Simulation summary

Sr2AsI (R-3m) by r2SCAN+rVV10 => hole mass (in the ab plane) 2.3 m_e, hole mass (along c) 3.4 m_e
CaMoO4 (P4/nbm) by WC => theoretical band gap 2.68 eV [measured: CaMoO4 (I41/a): band gap = 4.76 eV (single crystal, optical absorption edge)]
beta-Si3N4 (P63/m), P on Si's site by hybrid DFT (HSE06) (remark: some electrons of P_Si(-3) may be the host's own) => metastable transition level above valence band (-2/-3) 4.70 eV, metastable transition level below conduction band (-2/-3) 1.08 eV
ZnBeTe2 (Pmn21), hydrogen in an interstitial position by hybrid DFT (HSE06) => transition level above valence band (+1/-1) 0.90 eV, transition level below conduction band (+1/-1) 1.72 eV
Ra2MnTaO6 (I4/mmm) by r2SCAN+U => electrons per atom (filled shells, Mn 3d) 4.9, band centre from the valence band top (filled shells, Mn 3d) -3.59 eV, electrons per atom (filled shells, Ta 5d) 2.4, band centre from the valence band top (filled shells, Ta 5d) -3.62 eV, electrons per atom (filled shells, O 2p) 5.1, band centre from the valence band top (filled shells, O 2p) -2.27 eV
Ti2AlC(01-12) surface (R3m), top layer Ti, then C, Ti and Al by DFT (r2SCAN) => work function 3.17 eV
Ba2Zn3As2O2(101) surface (I4/mmm), top layer As, then Zn and, on the other side, top layer ZnO, then As by DFT (r2SCAN) => mean surface energy 0.77 J/m², mean tensile surface stress averaged over directions 0.8 N/m
RbZnSbBr6 (P312) by r2SCAN+rVV10 => field gradient Vzz (Rb) -2.09 ×10²¹ V/m², field gradient's asymmetry (Rb) 0.00, quadrupole coupling size (Rb) 6.75 MHz, highest NQR line (Rb) 3.37 MHz, field gradient Vzz (Zn) -0.30 ×10²¹ V/m², field gradient's asymmetry (Zn) 0.00
FrKGaAgCl6 (F-43m) by DFT (r2SCAN) => median energy of the optical transitions 9.291 eV
RbICl4 (I4/mcm) by r2SCAN+rVV10 => formation energy -1.06 eV/atom
Rb2KUO4 (C2/m) by r2SCAN+U shifted to the HSE06 gap => onset of direct absorption at 1 per μm 4.74 eV, theoretical onset above band gap 1.10 eV, onset of direct absorption at 10 per μm 5.64 eV, direct absorption at 589 nm 0.00 per μm, efficiency of an ideal solar cell 0.5 μm thick by direct absorption 0.0 %
In2CrTiF8 (P-1) by r2SCAN+U+rVV10 => energy above hull 0.0 meV/atom, density 4.66 g/cm³